Calculated properties

titanium niobium carbide TiNbC [P3m1, no. 156] by PBEsol → average volume per atom 13.2 A^3/atom
Ge2BiSb3Te8 [Cm], sheet, 2 layers by rev-vdW-DF2 → cleavage energy 0.38 J/m²
rubidium sodium gallium telluride RbNaGa2Te4 [C222, no. 21] by HSEsol → net spin moment 0.00 Bohr magnetons per atom
intermetallic RhIn3 [P4_2/mnm, no. 136] by r2SCAN → mass density 8.37 g/cm^3, decomposition energy (negative if stable) -47 meV/atom, atomisation energy per atom 3.55 eV per atom, D(EF) 0.19 per eV per atom
potassium uranium oxide K2UO4 [I4/mmm, no. 139] by r2SCAN → mass density 5.08 g/cm^3, decomposition energy (negative if stable) -65 meV/atom, atomisation energy per atom 5.50 eV per atom
niningerite (MgS) by PBEsol+D3 → average volume per atom 17.4 A^3/atom [experimental value: volume 17.61 Å³/atom (diffraction)]
magnesium cadmium telluride MgCd2Te3 [P3m1, no. 156] by PBEsol (remark: without LO-TO splitting) → highest-frequency Γ mode without LO–TO splitting 256 cm⁻¹
cesium thorium oxide Cs4ThO4 [P4_2/nmc, no. 137] by r2SCAN → enthalpy of formation -2.11 eV per atom
cristobalite-type PON [I2_12_12_1, no. 24] by r2SCAN → enthalpy of formation -1.28 eV per atom [experimental value: PON (alloy, I-42d): formation enthalpy -371.7 kJ/mol (298 K, high-temperature solution calorimetry in sodium molybdate melt)]
calcium vanadium oxide Ca2VO4 [I4_1/acd, no. 142] by r²SCAN+U (remark: the magnetic order is undecided) → maximum local magnetic moment 0.76 Bohr magnetons, spontaneous magnetization 0.00 T, energy of the lowest non-ferromagnetic order relative to the ferromagnetic state -0.6 meV per magnetic atom
SrBr2O4 [Fddd, no. 70], gap: HSE06, wavelength: 589, thickness: 500 by r2SCAN → computed Kane energy at the minimum direct band gap 0.00 eV
rubidium sodium iron oxide RbNaFe2O4 [P2_1, no. 4], element: Fe by PBEsol+U+V (U and V by linear response) → maximum local magnetic moment (PBEsol+U+V) 3.57 Bohr magnetons
intermetallic Cs2ZnSn [I4/m, no. 87] by r2SCAN → net spin moment 0.00 Bohr magnetons per atom
cubic BAs [F-43m] by PBEsol → direction-averaged lattice contribution to the thermal conductivity at room temperature 1249 W/m·K, isotropic average of the lattice thermal conductivity tensor at room temperature in the absence of isotopic disorder 1440 W/m·K [experimental value: thermal conductivity 1160 W/(m K) (295 K, time-domain thermoreflectance)]
InGa3SeS3 [P3m1, no. 156] by r²SCAN with independent particles and rev-vdW-DF2's gap, where absorption reaches 1 per μm → absorption onset (α = 1 μm⁻¹) 1.36 eV
BaSrTaSbO6 [R3] by r²SCAN+rVV10 → average volume per atom 16.0 A^3/atom
Y2MgB6 [R-3m] by PBEsol → mass density 4.422 g/cm^3, nearest-neighbor distance averaged over all atoms 2.075 Å, lattice parameter along the a axis 5.532 Å, c-axis length 11.35 Å, average bond length from Y to its 12 closest atoms 2.646 Å, average bond length from Mg to its 12 closest atoms 2.633 Å
lanthanum yttrium gallium oxide LaYGa2O6 [R32, no. 155], at 10 GPa by HSE06@PBE → computed minimum direct energy gap 5.729 eV
bismuth copper iodide BiCu2I5 [I4/m, no. 87] by r²SCAN+rVV10 → mass density 5.93 g/cm^3, decomposition energy (negative if stable) 60 meV/atom, atomisation energy per atom 2.55 eV per atom
potassium mercury arsenide KHgAs [P6_3/mmc, no. 194] by SCAN → computed band gap 0.00 eV [experimental value: band gap 0.14 eV (single crystal, thermal activation fit of resistivity)]
Sc2Al3C3N [P6_3/mmc, no. 194] by r2SCAN → average volume per atom 11.5 A^3/atom
intermetallic Au3Ag2Sn [C2/m, no. 12] by PBE → enthalpy of formation -0.05 eV per atom
manganese iron silicide MnFeSi [Pnma, no. 62] by r2SCAN → mass density 6.28 g/cm^3, decomposition energy (negative if stable) -27 meV/atom, atomisation energy per atom 4.54 eV per atom, D(EF) 0.29 per eV per atom
Nb2WCN2 [P3m1, no. 156] by PBEsol (remark: without LO-TO splitting) → highest-frequency Γ mode without LO–TO splitting 711 cm⁻¹
CaInSeBr3 [P3m1, no. 156] by r²SCAN+rVV10 → net spin moment 0.00 Bohr magnetons per atom
delafossite CuAlO2 [R-3m, no. 166], (01-12) surface plane by the study of adsorption in HSE06 (starting from r²SCAN's structures) → ΔE_ads(CO) at the HSE06 level -0.23 eV
cesium platinum phosphide Cs2PtP2 [Cmcm, no. 63] by HSE06 under pressure (with r²SCAN+rVV10's cells and pressures) → HSE06 band gap volume deformation potential 5.03 eV, dE_g/d ln V of the lowest direct gap (HSE06) 4.38 eV
lithium rhenium oxide LiRe4O12 [I4/mmm, no. 139] by r2SCAN → occupied O p-band center -5.24 eV
CuMoTe2Cl [P-3m1, no. 164] by DD-r²SCANH with spin-orbit coupling → computed band gap 1.20 eV
Os2ZrSi [Fm-3m], no spin by r²SCAN+rVV10 → B0 268 GPa
potassium palladium iodide K2PdI4 [P4/mmm, no. 123] by r²SCAN+rVV10 → lowest zone-centre optical mode frequency 38 cm⁻¹, highest Γ-point phonon frequency including LO–TO splitting 207 cm⁻¹
SrCuTeF [P4/nmm, no. 129] by r2SCAN → net spin moment 0.00 Bohr magnetons per atom